[r²SCAN+rVV10] YCuW₂O₈ in P-1: volume = 12.6 Å³/atom; vs measured: YCuW2O8 (P1): volume 12.59 Å³/atom (diffraction)
[r²SCAN] ordered Ge₀.₁₂₅Si₀.₈₇₅ in I-42m: volume = 20.4 Å³/atom